Computed values

MACE-MPA-0 (machine-learned potential) predicts that Ga2 Mn1 Pd1 (P4/mmm, no. 123) (remark: not the ground state) has an average volume per atom of 14.5 Å^3/atom.
r²SCAN predicts that B2 C1 Dy1 Ni2 (I4/mmm, no. 139) has an average volume per atom of 10.7 Å^3/atom.
PBEsol gives Sc32AuSb31 (Im-3m) an average volume per atom of 22.6 Å^3/atom.
GFN1-xTB (tight binding) predicts that AgCu8 (P-31m) has an average volume per atom of 14.5 Å^3/atom.
PET-OMAD-S (machine-learned potential) gives Ba2Si3O8 (P21) (-1.5% biaxial strain in the (001) plane) an average volume per atom of 15.3 Å^3/atom. In the lab, unstrained Ba2Si3O8 (P21) shows a volume of 15.67 Å³/atom (diffraction).
LDA predicts that La4 O1 (Pm-3m, no. 221) ((110) biaxial strain, ε = -2.4%) has an average volume per atom of 26.0 Å^3/atom.
r²SCAN predicts that Mn4 Zn5 (I4/mmm, no. 139) has an average volume per atom of 14.1 Å^3/atom.
r²SCAN gives Cl5 Gd4 N1 (C2/m, no. 12) an average volume per atom of 23.4 Å^3/atom.
r2SCAN+D3(BJ) gives Cd4 Mg1 S4 Se1 (R3m, no. 160) ((11-20) biaxial strain, ε = +2.4%) an average volume per atom of 25.7 Å^3/atom.
LDA predicts that Ge1 Si1 (Pmma, no. 51) has an average volume per atom of 20.9 Å^3/atom.
PBEsol gives V4MoAl (P4/mmm) (at 2 GPa) an average volume per atom of 13.5 Å^3/atom.
r2SCAN+rVV10 predicts that K2 La2 Se6 U1 (C2/m, no. 12) has an average volume per atom of 33.7 Å^3/atom.
r2SCAN+rVV10 gives RaHfSe3 (Pnma) an average volume per atom of 28.2 Å^3/atom.
r²SCAN predicts that Au1 Rh2 S4 (Fd-3m, no. 227) has an average volume per atom of 18.0 Å^3/atom.
SevenNet-l3i5 (machine-learned potential) predicts that HfTiNbN3 (I4mm) has an average volume per atom of 10.9 Å^3/atom.
LDA gives Ta3NbV2C6 (P3m1) an average volume per atom of 10.2 Å^3/atom.
PET-MAD-S 1.6 (machine-learned potential) gives Ni1 Ru3 W2 (Cm, no. 8) ((100) biaxial strain, ε = +1.2%) an average volume per atom of 14.1 Å^3/atom.
r²SCAN predicts that anatase-type ZrO2 has an average volume per atom of 14.4 Å^3/atom. As measured, ZrO2 (P21/c) has a volume of 11.74 Å³/atom (diffraction).
r²SCAN predicts that Co1 Ni1 Ru2 Si4 Sr4 (C2, no. 5) has an average volume per atom of 24.2 Å^3/atom.
optB88-vdW gives Nd2 Te3 (Pnma, no. 62) an average volume per atom of 32.9 Å^3/atom. In the lab, it shows a volume of 31.72 Å³/atom (153 K, diffraction).
r²SCAN gives Au1 Ge1 (Fddd, no. 70) an average volume per atom of 19.0 Å^3/atom.
r²SCAN gives B2 Ru3 Y1 (P6/mmm, no. 191) an average volume per atom of 13.1 Å^3/atom. When it is measured, the volume is 13.13 Å³/atom (diffraction).
r²SCAN predicts that Al2 Au1 Rb1 Te4 (P1, no. 1) has an average volume per atom of 37.9 Å^3/atom.
r²SCAN predicts that WSi2 (P2/m) has an average volume per atom of 13.4 Å^3/atom. When WSi2 (I4/mmm) is measured, the volume is 13.48 Å³/atom (diffraction).